Formula & Space group & Theory & Linear specific heat coefficient including spin-orbit effects [mJ/(mol K²)] & experiment \\
\hline
LaRhSn & No. 189 & PBEsol with the coupling to phonons, with spin-orbit coupling & 11.06 & Sommerfeld coefficient 11.16 mJ/(mol K²) (from the heat capacity, on a single crystal) \\